First-principles data

hexagonal Rh2Mg5 (P63/mmc) by DFT (r2SCAN) -> interband ε2 (3 eV) 11, interband ε2 (5 eV) 3.4
monoclinic Sc6NS5 (C2/m) by DFT (r2SCAN) -> nearest neighbours (Sc–N) 2.29 Å, nearest neighbours (Sc–S) 2.57 Å
rhombohedral V2Ba3O8 (R-3m), at 300 K by DFT (r2SCAN) -> cubic forces at classical thermal displacements percent of harmonic 16, four phonon percent of heat carrying phonons scattering 40, tunnelling percent of conductivity 34
TlAgMn2Br6 (C2/c) by r2SCAN+U+rVV10 -> energy above hull 104 meV/atom, density 4.72 g/cm³, formation energy with spin-orbit coupling -0.920 eV/atom
orthorhombic Co2Rb2O3 (Pnma) by r2SCAN+U -> volume 20.4 Å³/atom; vs measured: volume 20.31 Å³/atom (diffraction)
cubic AuNi3N (Pm-3m) by r2SCAN + spin-orbit coupling -> spin magnetisation 0.19 T
TaNiB (Pnma), (112) surface, no spin by DFT (r2SCAN) -> work function 4.57 eV
Fr3Cl2F (P-3m1) by r2SCAN+rVV10 -> energy above hull 52 meV/atom, density 5.55 g/cm³, formation energy with spin-orbit coupling -2.404 eV/atom